[MACE-MPA-0+D3(BJ) (machine-learned potential)] BiSbSeTe2 [No. 12], sheet, 2L: energy of cleavage = 0.43 J/m^2
[PET-OMAD-S (machine-learned potential)] In4P3As [No. 115]: stiffness matrix element C44 = 40.15 GPa, Poisson's ratio (Hill) = 0.294, empirical-model Hv = 4.505 GPa, speed of sound (longitudinal, polycrystalline) = 4.524 km/s, transverse sound velocity vt of the polycrystalline aggregate = 2.445 km/s, θD from elastic constants = 273.9 K
[PET-OMat-S (machine-learned potential)] TaMoN2 [No. 187]: K0 = 354 GPa
[r2SCAN+rVV10] Au6SBr2 [No. 25]: theoretical density = 10.81 g/cc, cohesive energy Ec = 3.22 eV atom⁻¹
[DFT (PBE)] Gd5P3Se3 [No. 47]: calculated direct band gap = 0.24 eV
[r2SCAN meta-GGA] B2 ScCd: K0 = 73 GPa
[r2SCAN+D4] LiH2PO2 [No. 12]: theoretical density = 1.62 g/cc, formation energy ΔEcp relative to the most competing phases = 50 meV per atom
[r2SCAN meta-GGA] NaMnBeGe2 [P4/nmm]: theoretical density = 4.52 g/cc, cohesive energy Ec = 3.21 eV atom⁻¹, DOS at the Fermi level = 0.198 per eV per atom
[r2SCAN meta-GGA] Mg2Cu2GeSi [No. 99]: r2SCAN resistivity of a square wire of width 8 nm at 300 K = 18.5 micro-ohm cm
[r2SCAN meta-GGA] MnGaSi [P4/nmm]: total magnetic moment per atom = 0.75 μ_B/atom
[r2SCAN meta-GGA] LiRhZn2 [No. 225]: theoretical density = 7.55 g/cc, cohesive energy Ec = 2.92 eV atom⁻¹, DOS at the Fermi level = 0.29 per eV per atom
[DFT (PBE)] Li4GeO4 [No. 63]: theoretical density = 3.07 g/cc, formation energy ΔEcp relative to the most competing phases = -27 meV per atom, cohesive energy Ec = 4.50 eV atom⁻¹
[PBEsol+DMFT at 600 K, paramagnetic] CaFe2O5 [Pmmn], double counting: following, kelvin: 600: band gap of the paramagnetic state from DMFT = 1.0 eV, DMFT long-time local moment along one axis in the paramagnetic state, maximum over sites = 3.7 μB, maximum DMFT instantaneous local moment √⟨m_z²⟩ = 3.87 μB
[DFT (PBEsol)] AlB2-type YB2 [P6/mmm]: K0 = 173 GPa
[r2SCAN+rVV10] Li3AlICl5 [No. 146]: total magnetic moment per atom = 0.00 μ_B/atom
[PET-OMat-S (machine-learned potential)] Zr3Ta3C4 [No. 156]: frequency of the lowest Γ-point optical mode (negative values denote imaginary frequencies) = -45.92 cm-1
[r2SCAN+rVV10] K2Cr(BO3)2 [No. 166] (remark: the magnetic order is undecided): total magnetic moment per atom = 0.18 μ_B/atom
[r2SCAN+rVV10] beta-ZnC2O4: frequency of the lowest-lying optical mode = 85 cm-1, ω_max(Γ) with LO–TO splitting = 1763 cm-1, total hyperbolic bandwidth = 442 cm-1, lowest polar transverse optical phonon frequency ωTO = 85 cm-1
[r2SCAN meta-GGA] PdPtCuGa [No. 119]: theoretical density = 13.08 g/cc, cohesive energy Ec = 4.65 eV atom⁻¹, DOS at the Fermi level = 0.22 per eV per atom
[GW (G₀W₀@PBE)] B3 BeSe, ε_[110] = -2.4%, uniaxial: calculated band-gap energy = 3.48 eV [measured: unstrained BeSe (adamantine, F-43m): band gap 4.3 eV (300 K)]
[r2SCAN meta-GGA] Ca3Rh8B6 [No. 69]: theoretical density = 7.36 g/cc, formation energy ΔEcp relative to the most competing phases = -4 meV per atom, cohesive energy Ec = 5.81 eV atom⁻¹, DOS at the Fermi level = 0.27 per eV per atom
[r2SCAN meta-GGA] NaIn [No. 227], ε_biax = +2.4% in the (001) plane: volume per atom = 25.1 Å^3/atom [measured: unstrained NaIn (Fd-3m): volume 24.63 Å³/atom (diffraction)]
[DFT (PBE)] rutile HfO2: calculated band-gap energy = 4.12 eV [measured: HfO2 (monoclinic, P21/c): band gap 5.8 eV]
[r2SCAN meta-GGA] Mg3PdPt4 [Pbam], (201) surface: surface energy = 1.46 J/m^2